DFT results

With DFT-PBEsol, we obtain for Cu2O in Pn-3m a hole mass (harmonic mean over directions) of 0.346 m_e. When Cu2O (Pn-3m) is measured, the hole mass is 0.58 m_e (cyclotron resonance).
Calculations on stillwellite-type barium borophosphate with DFT (r2SCAN) yield an electronic permittivity by r2SCAN of 2.76.
Calculations on Cu3Te2Se in Pmmn with r²SCAN+rVV10 yield a least plasma energy over polarisations of 1.26 eV, a share of sunlight that a flat surface absorbs of 52 %, a plasmonic quality −ε1/ε2 at 633 nm of 0.30, a reflectance at 633 nm of 44 %, a transmittance of daylight through a film 10 nm thick of 60 % and a contrast of the reflectance between polarisations at 633 nm of 45 points.
With a search for other structures (r²SCAN, from learned potentials' guesses), we obtain for Cs₃NaTiO₄ in P2₁3, #198 a height above the crystal of the lowest other structure that a search finds of -96 meV per atom.
Calculations on In₂GaAlO₆ in P6̄m2, #187 with DFT (LDA) yield a calculated band gap of 1.83 eV.
With DFT-PBEsol, we obtain for the (010) surface of BiSbTe4 in C2/m (6.9 Å film) a surface energy of 0.35 J/m2.
With DFT (r2SCAN), we obtain for Li₇Mn₅As₆ in C222, #21 a density of 3.92 g/cm³, a cohesive energy of 3.16 eV/atom and a states at Fermi level of 0.208 per eV per atom.
Calculations on Lu₁₂Mg₃Ni₂ in I4/mmm, #139 with DFT (r2SCAN) yield a density of 8.77 g/cm³, an energy above competing phases of 41 meV/atom, a cohesive energy of 4.00 eV/atom and a states at Fermi level of 0.78 per eV per atom.
With DFT-PBE, we obtain for La₆OsI₁₀ in P1̄, #2 a volume of 45.3 Å³/atom. Measurements on La6OsI10 (P-1) find a volume of 41.38 Å³/atom (293 K, diffraction).
With r²SCAN+rVV10, we obtain for hexagonal trisodium phosphide a net moment of 0.00 μB/atom.
With DFT (r2SCAN), we obtain for Ca₂BiI in R3̄m, #166 a volume of 36.0 Å³/atom.
Calculations on gadolinium disulfide in P2₁/c, #14 with r²SCAN+rVV10 yield a density of 5.99 g/cm³, an energy above competing phases of 1 meV/atom and a cohesive energy of 5.51 eV/atom. Measurements on GdS2 (phase not stated) find a density of 5.98 g/cm³ (x-ray).
Calculations on ScZrCN in P4/nmm with DFT (r2SCAN) yield an energy of formation of -1.55 eV/atom.
With DFT (r2SCAN), we obtain for Li2Mn3O4 in R-3m a volume of 9.8 Å³/atom.
Calculations on a (110)-oriented film of ordered Mg₀.₅Zn₀.₅O (~8 Å thick ({100} of the parent cubic lattice), outermost Zn replaced by Ge) with PBE0@PBE yield a calculated band gap of 3.68 eV.
With DFT (r2SCAN), we obtain for Co₂AlSi in Fm3̄m, #225 a volume of 10.8 Å³/atom.